Calculated properties

- (SiO2)0.876(B2O3)0.067(Al2O3)0.056 glass: r²SCAN+rVV10 (remark: a learned potential made the glass; the cells have voids) longitudinal sound velocity vl 5.59 km s⁻¹, transverse elastic wave velocity 3.34 km s⁻¹
- (B2O3)0.353(Al2O3)0.328(BaO)0.319 glass: r²SCAN+rVV10 (remark: a learned potential made the glass) longitudinal sound velocity vl 4.65 km s⁻¹, transverse elastic wave velocity 2.52 km s⁻¹
- chalcopyrite ZnSnAs2 [I-42d]: RPBE longitudinal velocity of sound 4.13 km s⁻¹, speed of sound (shear) 2.40 km s⁻¹, Debye temperature 261 K; vs expt.: transverse speed of sound 2.49 km/s, Debye temperature 271.1 K (low-temperature limit)
- full-Heusler Ni2HfSn [Fm-3m]: LAK longitudinal velocity of sound 4.63 km s⁻¹, speed of sound (shear) 2.28 km s⁻¹, Debye temperature 299 K; vs expt.: Debye temperature 280 K (Heusler)
- chalcopyrite CuInSe2 [I-42d]: BLYP longitudinal velocity of sound 3.73 km s⁻¹, speed of sound (shear) 2.02 km s⁻¹, Debye temperature 221 K; vs expt.: longitudinal speed of sound 3.77 km/s (diamond-like, literature experiment), transverse speed of sound 2.1 km/s (diamond-like, literature experiment), Debye temperature 222 K
- cubic Mg2Si: RPBE longitudinal velocity of sound 7.57 km s⁻¹, speed of sound (shear) 4.79 km s⁻¹, Debye temperature 559 K; vs expt.: Debye temperature 578 K (from elastic constants, from measured elastic constants)
- (SiO2)0.81(B2O3)0.19 glass: r²SCAN+rVV10 (remark: a learned potential made the glass) longitudinal sound velocity vl 5.25 km s⁻¹, transverse elastic wave velocity 3.13 km s⁻¹